Simulation summary

| compound | symmetry | system | functional | remark | result | experimental value |
|---|---|---|---|---|---|---|
| BaMnSb2 | I4/mmm | - | r²SCAN+rVV10 | - | states at the Fermi level 0.12 per eV per atom | - |
| La2Ni | C2/m | - | r2SCAN meta-GGA | - | volume 28.2 Å³ per atom | - |
| SnGe2STe2 | Pm | point defect Bi_{Sn} (next to 3 S and 3 Te), 1 in 4 | HSE06 hybrid DFT | - | calculated widest gap near the Fermi level 0.415 eV; calculated gap between filled and empty levels 0.000 eV | - |
| NiSn2P3 | Cm | - | PET-OMat-S (machine-learned potential) | without LO-TO splitting | highest zone-center phonon 362 cm⁻¹ | - |
| Ir4SnSb3 | R3 | - | r2SCAN meta-GGA | - | formation energy 0.00 eV per atom | - |
| Rb2PbNb2O7 | Imm2 | - | r2SCAN meta-GGA | - | electrons per atom (filled shells, Rb 4p) 6.0; band centre from the valence band top (filled shells, Rb 4p) -9.42 eV; electrons per atom (filled shells, Pb 6s) 1.8; band centre from the valence band top (filled shells, Pb 6s) -5.00 eV; electrons per atom (filled shells, Pb 6p) 0.9; band centre from the valence band top (filled shells, Pb 6p) -2.89 eV | - |
| Rb2PtC2(10-10)/tetragonal ZrO2(100) stack | - | - | r²SCAN+rVV10 | - | work of separation 0.624 J/m²; shortest distance across 2.69 Å; interface dipole -1.92 eV | - |
| MgTaSbO6 | Cmmm | - | r²SCAN+rVV10 | - | formation energy -2.60 eV per atom | - |
| Ba5Mo2O10 | Cc | - | r²SCAN+U and PBEsol+U | - | elastic constant (C11) 109 GPa; elastic constant (C12) 50.1 GPa; elastic constant (C13) 56.9 GPa; elastic constant (C22) 106 GPa; elastic constant (C23) 63.3 GPa; elastic constant (C33) 166 GPa | - |
| Cs3Ca2HgF9 | P-3m1 | - | r2SCAN meta-GGA | - | mean Bader basin volume (Cs) 32.9 Å³; mean Bader basin volume (Ca) 11.4 Å³; mean Bader basin volume (Hg) 17.6 Å³; mean Bader basin volume (F) 15.7 Å³ | - |
| PbAm2O2 | I4/mmm | - | r2SCAN meta-GGA | - | resistivity times mean free path along worst axis 226 ×10⁻¹⁶ Ω m²; spin polarisation of current -54 % | - |
| Al2O3-SiO2-ZrO2 glass (38.5 mol% SiO2 and 7.7 mol% ZrO2, balance Al2O3) | - | - | r²SCAN+rVV10 | a learned potential made the glass; this method failed its lab check; its conductivities tend to be low | Allen-Feldman thermal conductivity (100 K) 0.491 W/(m K); Allen-Feldman thermal conductivity (150 K) 0.750 W/(m K); Allen-Feldman thermal conductivity (200 K) 0.946 W/(m K); Allen-Feldman thermal conductivity (250 K) 1.09 W/(m K); Allen-Feldman thermal conductivity (400 K) 1.33 W/(m K); Allen-Feldman thermal conductivity (500 K) 1.41 W/(m K) | - |
| K2C2O4·H2O | C2/c | - | r2SCAN meta-GGA | - | rms displacement along one axis at 298 K (K) 0.152 Å; rms displacement along one axis at 298 K (H) 0.196 Å; rms displacement along one axis at 298 K (C) 0.134 Å; rms displacement along one axis at 298 K (O) 0.168 Å | - |
| K2UO4 | I4/mmm | - | HSE06 hybrid DFT | - | magnetic moment 0.00 μB per atom | - |
| CaCuScTe3 | C2/m | - | r²SCAN+rVV10 | - | electrons per atom (filled shells, Cu 3d) 9.8; band centre from the valence band top (filled shells, Cu 3d) -2.30 eV; electrons per atom (filled shells, Sc 3d) 1.7; band centre from the valence band top (filled shells, Sc 3d) -2.68 eV; electrons per atom (filled shells, Te 5s) 1.8; band centre from the valence band top (filled shells, Te 5s) -11.30 eV | - |
| BaPd4Ge12 | Im-3 | - | r2SCAN meta-GGA | - | shear modulus 10 GPa; Young's modulus 29 GPa | - |
| α-ZrNBr | - | - | r²SCAN+rVV10 | - | bulk over shear modulus 1.42; longitudinal sound speed 4.18 km/s; transverse sound speed 2.52 km/s; mean sound speed 2.78 km/s; Debye temperature 298 K; minimum lattice thermal conductivity 0.66 W/(m K) | - |
| CeZnSbO | P4/nmm | at 300 K | r2SCAN meta-GGA | - | frequency below which heat is carried (50%) 49 cm-1; frequency below which heat is carried (90%) 278 cm-1 | - |
| Zr0.6Ti0.4O2 glass | - | - | r²SCAN+rVV10 | a learned potential made the glass | density 4.88 g/cm³ | - |
| ZrAu4In | Cmmm | - | r2SCAN meta-GGA | - | mean Bader basin volume (Zr) 13.3 Å³; mean Bader basin volume (Au) 20.8 Å³; mean Bader basin volume (In) 15.6 Å³ | - |
| V5GaC2 | P6_3/mmc | - | r2SCAN meta-GGA | - | formation energy -0.45 eV per atom | - |
| SnS2 | R-3m | - | r²SCAN and r²SCAN+rVV10 | - | electronic permittivity 6.70; ionic permittivity 6.40; refractive index 2.59; birefringence 0.465; reflectance below the gap 0.196; electronic polarisability 10.8 Å³ per formula unit | SnS2 (CdI2 type, P-3m1): size of the birefringence = 0.69 (single crystal, at 690 nm); SnS2 (P-3m1): electronic permittivity = 7.6 (in the basal plane), refractive index = 2.16 (at 589 nm, least principal value) |
| K2NaSbSe4 | I-42m | 121Sb Mössbauer spectroscopy | r²SCAN+rVV10 | - | isomer shift against InSb (Sb) 1.57 mm/s; quadrupole coupling (Sb) 0.25 mm/s; field gradient Vzz (Sb) -0.58 ×10²¹ V/m²; field gradient's asymmetry (Sb) 0.00 | - |
| Rb3Dy2HoO6 | C2/m | - | r2SCAN meta-GGA | - | hole mass (along a) 1.9 m_e; hole mass (along b) 2.0 m_e; hole mass (normal to the ab plane) 3.6 m_e | - |
| Ti8C3As2N3 | P-3m1 | - | r2SCAN meta-GGA | - | electrons per atom (filled shells, As 4p) 3.6; band centre from the Fermi level (filled shells, As 4p) -3.71 eV; electrons per atom (filled shells, N 2p) 4.2; band centre from the Fermi level (filled shells, N 2p) -5.33 eV | - |
| TlBe2(BO3)F2 | R32 | - | r2SCAN meta-GGA | - | nearest neighbours (B–O) 1.37 Å; nearest neighbours (Be–F) 1.53 Å; nearest neighbours (Tl–F) 2.82 Å | - |
| Zr6In5Al | Immm | - | r2SCAN meta-GGA | - | absorption of a small sphere in water (400 to 700 nm) 14 μm²/μm³; absorption of a small sphere in water (700 to 1350 nm) 6.7 μm²/μm³ | - |
| amorphous Si87Ca13 oxynitride with 66% N | - | - | r²SCAN+rVV10 | a learned potential made the glass | density 2.81 g/cm³ | - |
| ZrRhNiCu | Pmmm | +3% uniaxial strain along [001] | DFT (PBEsol) | - | lowest optical phonon at the zone centre (negative if imaginary) 146.8 cm⁻¹ | - |
| amorphous Ta50Zr30La20 oxide | - | - | r²SCAN+rVV10 | a learned potential made the glass | mean Born charge (La) 4.37 e; mean Born charge (O) -2.52 e; mean Born charge (Ta) 5.94 e; mean Born charge (Zr) 5.32 e | - |
| Mn2CoSi | Pmmm | - | r2SCAN meta-GGA | - | formation energy -0.27 eV per atom | - |
| SrBi5O9 | P1 | - | r²SCAN+rVV10 | - | states at Fermi level with spin-orbit coupling 0.04 per eV per atom | - |